Calculated properties

crystal & space group & system & method & remark & result & expt. \\
\hline
Y5CoSb2 & Pnma & - & r2SCAN+rVV10 & - & rigidity modulus 38.8 GPa; elastic modulus 96.8 GPa; Poisson's coefficient ν 0.25; density ρ 5.89 g/cc; bulk modulus under hydrostatic loading 63.8 GPa; universal anisotropy 0.44 & - \\
BaSrTi2O6(110) [perovskite (100)] with a SrPd5(10-10) overlayer & - & - & r2SCAN+rVV10 with HSE06 band edges & this method failed a lab check: a barrier's change between two metals on one substrate & electron injection barrier 0.09 eV; hole injection barrier 3.21 eV & - \\
ordered Ba0.8Ca0.2Te & I4/mmm & - & DFT-LDA & doubtful: it includes the strain energy of another functional's geometry & E_form -1.72 eV atom⁻¹ & - \\
YBiBr6 & C2 & - & r2SCAN+rVV10 & - & E_form -1.47 eV atom⁻¹ & - \\
RbScO2 & P4/nmm & P = 3 GPa & r²SCAN & - & static dielectric constant 7.7 & - \\
KMn2FeO6(0001) surface & P-31m & - & r2SCAN+U & may be polar & surface energy 0.91 J m-2 & - \\
ordered In0.75Al0.25Sb & I-42m & substitutional carbon on the antimony site & r2SCAN+rVV10 with HSE06 band edges & - & (0/−) defect level above the top of the valence band 0.02 eV; (0/−) defect level below the bottom of the conduction band 0.81 eV & - \\
Ag2SiS3 & Cmc2_1 & - & r²SCAN & - & max. longitudinal piezo coefficient e 0.25 C/m²; piezoelectric coefficient d33 maximized over crystal orientation 7.8 pC/N; maximum shear piezoelectric response d_shear 21.3 pC/N; magnitude of the hydrostatic piezoelectric coefficient dh 2.4 pC/N; maximum g33 over all directions 94.3 mV m/N; (k_t²)_max 1.1 % & - \\
HfTiInN & P-3m1 & - & r²SCAN & - & bulk modulus K 151 GPa & - \\
Rb2NaMoCl6 & Fm-3m & - & r2SCAN+U+rVV10 & - & mean-field ordering temperature 5.5 K; paramagnetic Curie–Weiss temperature -17 K; magnon band width 1.9 meV; maximum magnon velocity v_max 1.5 km s⁻¹ & - \\
wurtzite beryllium monoxide & - & V(Be)-mediated Ga(Be) diffusion, singly negative & r²SCAN & - & migration energy barrier Em parallel to the (0 0 1) plane 1.81 eV; energy of the highest-lying transition state in which the impurity atom moves 0.69 eV; upper bound on the 3D migration barrier 1.93 eV & - \\
CaGa2Se2S2 & Cccm & - & r²SCAN & - & occupied S 3p band centre relative to the VBM -2.17 eV & - \\
MgNi6P4 & P-6m2 & - & r²SCAN & - & elastic modulus c11 273 GPa; elastic modulus c12 151 GPa; elastic modulus c13 131 GPa; elastic modulus c33 265 GPa; elastic modulus c44 50.5 GPa & - \\
Cs3TiF6 & Immm & - & r2SCAN+U & - & μ_Ti 0.72 Bohr magnetons & - \\
Li4RhOsO6 & C2 & - & r²SCAN & - & spacing between the uppermost valence band and the next one of like spin 0.02 eV & - \\
BaCa2AgF8 & P-1 & - & r²SCAN & - & effective hole mass mh parallel to [1−10] 7.0 mₑ; hole mass 25° off [111] 39 mₑ; hole mass 17° off [10−1] 45 mₑ & - \\
CaLa2SiN & P4/mmm & - & PET-MAD-S 1.6 (machine-learned potential) & - & frequency of the lowest Γ-point optical mode (negative values denote imaginary frequencies) 60.47 1/cm & - \\
LaNi2Bi2 & P4/nmm & - & r²SCAN & - & electronic density of states N(EF) with SO coupling 0.45 per eV per atom & - \\
NbO2(100) with an Ag3Sn(001) overlayer & - & - & r2SCAN+rVV10 with HSE06 band edges & this method failed a lab check: a barrier's change between two metals on one substrate & electron injection barrier 0.448 eV; hole injection barrier 1.07 eV & - \\
Y2ScIn2 & Immm & - & r²SCAN & - & absorption cross section per unit volume of a small sphere in water from 400 to 700 nm 24 μm²/μm³; absorption cross section per unit volume of a small sphere in water from 700 to 1350 nm 6.9 μm²/μm³ & - \\
orthorhombic strontium metaplumbate & Pnma & - & r2SCAN50 & - & calculated bandgap energy 3.70 eV & band gap = 1.76 eV (optical) \\
TiO2(100) [P4_2/mnm]/cubic ZnS(110) & - & - & r2SCAN+rVV10 & - & work of separation per unit area 0.35 J m-2; shortest interatomic distance across the interface 2.06 Å; interface dipole barrier -0.36 eV & - \\
YIrInGa4 & P4/mmm & - & SevenNet-l3i5 (machine-learned potential) & - & modulus of rigidity (Hill average) 26.18 GPa; Young's modulus (Voigt–Reuss–Hill average) 71.93 GPa; elastic tensor component C11 144.9 GPa; elastic tensor component C12 57.36 GPa; elastic tensor component C13 78.43 GPa; elastic tensor component C33 137.3 GPa & - \\
SrGe2As2 & R-3m & nanosheet, 1-layer & HSE & - & conduction band minimum below the vacuum level 3.40 eV & - \\
C6H26As2Mn3N8S6 & P-1 & - & HSE & - & optical permittivity ε_opt 3.57; refractive index 1.89; optical birefringence 0.131; sub-gap reflectivity R 0.095; electronic part of the polarisability (αel) 59.3 Å³ per formula unit & - \\
VMo2TaS8 & P3m1 & - & HSE & - & calculated bandgap energy 0.00 eV & - \\
Cs3Na2VF9 & C2/m & - & r2SCAN+U & - & E_above_hull 28 meV atom⁻¹; density ρ 4.18 g/cc & - \\
CoInZrSe3 & Cmcm & - & r2SCAN shifted to the HSE06 gap & - & long-wavelength index of refraction 3.73; optical permittivity ε_opt 13.9; real part of the complex refractive index at 589 nm 4.04; zero-frequency electronic birefringence Δn(0) 0.603; birefringence Δn at 589 nm 0.301; photon energy hν at the 1 per micron onset of direct absorption 0.94 eV & - \\
CH2ClF & P21 & - & r2SCAN+rVV10 & - & electron mass parallel to the a-axis 3.2 mₑ; me* (⊥ ab) 4.4 mₑ; me* along b 4.9 mₑ & - \\
Zr5TaFe4 & P4/mmm & - & r²SCAN & - & worst-axis ρ0λ 59.4 ×10⁻¹⁶ Ω m² & - \\
Sc2Co2Al & Cmmm & - & r²SCAN & - & μ_Sc -0.19 Bohr magnetons; μ_Co 1.30 Bohr magnetons & - \\
CsCl2F & P4/mmm & - & r2SCAN+rVV10 & - & number of electrons in occupied 5p states per Cs atom 6.0; occupied Cs 5p band centre relative to the VBM -5.71 eV; number of electrons in occupied 3p states per Cl atom 4.9; occupied Cl 3p band centre relative to the VBM -2.09 eV; number of electrons in occupied 2p states per F atom 5.7; occupied F 2p band centre relative to the VBM -1.31 eV & - \\